| Compound | Symmetry | System | measured | Method | Remark | Result |
|---|---|---|---|---|---|---|
| monoclinic NaGaTe2 | C2/m | - | - | HSE06 hybrid DFT | - | density of states within about 0.4 eV of the Fermi energy 0.211 states/eV per atom |
| hexagonal SrMn2Al9 | P6/mmm | - | - | DFT (PBE) | - | E_form -0.2 eV atom⁻¹ |
| BaSrZnAs2 | Cmc21 | - | - | PET-OMat-S (machine-learned potential) | - | lowest Γ-point phonon frequency excluding acoustic modes (imaginary reported as negative) 55.78 1/cm; mean κ_lat (T = 300 K) 1.124 W/(m K); directionally averaged lattice thermal conductivity at 300 K without isotope scattering 1.126 W/(m K) |
| orthorhombic RbGeI3 | Pnma | - | - | r²SCAN+rVV10 shifted to the HSE06 gap | - | optical absorption edge at 1 μm⁻¹ (direct transitions only) 2.88 eV; theoretical E_onset − E_g 0.14 eV; optical absorption edge at 10 μm⁻¹ (direct transitions only) 3.39 eV; direct optical absorption coefficient α at λ = 589 nm 0.00 per μm; theoretical maximum power conversion efficiency of a 0.5 μm thick solar cell from direct absorption 5.6 % |
| orthorhombic Cu6SnSi | Pmm2 | - | - | r2SCAN meta-GGA | - | E_form 0.0 eV atom⁻¹ |
| gamma-Ge3N4 | Fd-3m | Ge vacancy, site 16d at 0.5 0.5 0.5, in equilibrium with the phases into which the crystal would decompose | - | r²SCAN with HSE06 band edges | - | charge-state +4 formation energy (E_F at the VB maximum) 3.61 eV; charge-state +3 formation energy (E_F at the VB maximum) 4.02 eV; charge-state +2 formation energy (E_F at the VB maximum) 4.91 eV; charge-state +1 formation energy (E_F at the VB maximum) 5.94 eV; charge-state 0 formation energy (E_F at the VB maximum) 7.37 eV |
| IBr4 | P1 | - | - | r²SCAN+rVV10 | - | average net Bader charge per I atom 0.54 e; average net Bader charge per Br atom -0.13 e |
| orthorhombic GaAl2PAs2 | Immm | - | - | DFT (PBEsol) | - | density of states within about 0.2 eV of the Fermi energy 0.408 states/eV per atom; G_VRH 36.00 GPa; Hill Young's modulus E_H 95.54 GPa; Voigt-Reuss-Hill Poisson ratio ν_VRH 0.327; isotropic aggregate V_P 5.410 km/s; isotropic aggregate V_S 2.742 km/s |
| monoclinic PbS | P21/m | at 3 GPa | - | r2SCAN meta-GGA | - | lowest Γ-point phonon frequency excluding acoustic modes (imaginary reported as negative) 37.45 1/cm |
| YZrIr | Pnma | - | - | r2SCAN meta-GGA | - | Y 4d projected DOS at the Fermi level (states/eV per Y atom) 0.76; Zr 4d projected DOS at the Fermi level (states/eV per Zr atom) 0.99; Ir 5d projected DOS at the Fermi level (states/eV per Ir atom) 0.22 |
| triclinic CaCuP2O7 | P-1 | - | - | r²SCAN+U | - | convex hull distance ΔE_hull 24 meV/atom; ρ 3.59 g/cm³ |
| monoclinic Y6Ge2PS3 | C2/m | - | - | r2SCAN meta-GGA | - | 44 component of the elastic stiffness tensor in Voigt notation 76.4 GPa; 55 component of the elastic stiffness tensor in Voigt notation 48.8 GPa; 66 component of the elastic stiffness tensor in Voigt notation 48.0 GPa; 15 component of the elastic stiffness tensor in Voigt notation 14.6 GPa; 25 component of the elastic stiffness tensor in Voigt notation -6.2 GPa; 35 component of the elastic stiffness tensor in Voigt notation -5.0 GPa |
| orthorhombic CdBeSe2 | Pna21 | native Cd interstitial (Cd_i) | - | r²SCAN with HSE06 band edges | - | no. of unpaired electrons for defect charge +2 0.00; no. of unpaired electrons for defect charge +1 1; no. of unpaired electrons for defect charge 0 0.00; no. of unpaired electrons for defect charge -1 1 |
| beta-InSe | P63/mmc | -1% uniaxial strain parallel to [11-20] | unstrained InSe (P63/mmc): highest zone-centre phonon = 227 cm⁻¹ (micro-Raman at room temperature) | DFT-LDA | without LO-TO splitting | highest Γ-point phonon frequency 233 1/cm |
| rhombohedral NaLi2InCl6 | R3 | - | - | r2SCAN meta-GGA | - | convex hull distance ΔE_hull 10 meV/atom; cohesive energy 3.24 eV atom⁻¹; ρ 2.74 g/cm³ |
| Rb2TlInBr4 | P2/m | - | - | r²SCAN+rVV10 | - | n-type DOS effective mass 0.46 m_e; CB effective density of states at 300 K 7.8e+18 per cm³; energy difference between the first and second conduction bands 0.67 eV; effective mass (holes) 4.8 m_e; hole DOS mass m_dh 9.0 m_e; VB effective density of states at 300 K 6.8e+20 per cm³ |
| tetragonal MgHf2FeIr2Al2 | P-4m2 | - | - | r2SCAN meta-GGA | - | Fe-projected spin moment magnitude from a calculation with spin-orbit coupling 2.38 Bohr magnetons |
| orthorhombic ScZr2Au | Immm | - | - | r2SCAN meta-GGA | - | magnetic moment per atom 0.0 μB/atom |
| rhombohedral Ba2NiZn | R3m | - | - | r²SCAN+rVV10 | - | monolayer strain on release from the crystal 0.3 %; repeat distance per layer in the bulk 8.40 Å; shortest distance between atoms in adjacent layers 4.85 Å |
| Pb2Bi2Se5 | P-3m1 | electrons | - | r²SCAN with spin–orbit coupling | The undoped crystal's own electrons and holes change the coefficient by 10 μV/K or more up to 10¹⁹ per cm³ at 600 K and up to 10¹⁹ at 900 K, and the second set's often at heavier doping and lower temperature too. Those values, of which some even have their sign reversed, hang on the gap, and on giving electrons and holes the same relaxation time. r2SCAN usually makes a gap too narrow. HSE06 gives these bands a gap of 0.30 eV | thermoelectric power (TEP) at 300 K with doping of 1e+18 per cubic centimetre -257 uV/K; thermoelectric power (TEP) at 300 K with doping of 1e+19 per cubic centimetre -112 uV/K; thermoelectric power (TEP) at 300 K with doping of 1e+20 per cubic centimetre -42 uV/K |
| LiTl2Pu3O12 | R-3m | - | - | r2SCAN meta-GGA | - | theoretical minimum direct band gap 1.15 eV; theoretical SOC-corrected band gap 0.79 eV |
| orthorhombic Gd2TeSe2 | Immm | - | - | r²SCAN+rVV10 | - | average electron effective mass 0.58 m_e |
| V3SI3Br4 | Cm | - | - | r²SCAN+U+rVV10 shifted to the HSE06 gap | - | theoretical E_onset − E_g 0.07 eV; optical absorption edge at 10 μm⁻¹ (direct transitions only) 1.61 eV; direct optical absorption coefficient α at λ = 589 nm 11 per μm; theoretical maximum power conversion efficiency of a 0.5 μm thick solar cell from direct absorption 30.1 % |
| trigonal CsSb(AsO4)2 | P-3 | - | - | r2SCAN meta-GGA | - | splitting of the top two valence bands 0.00 eV |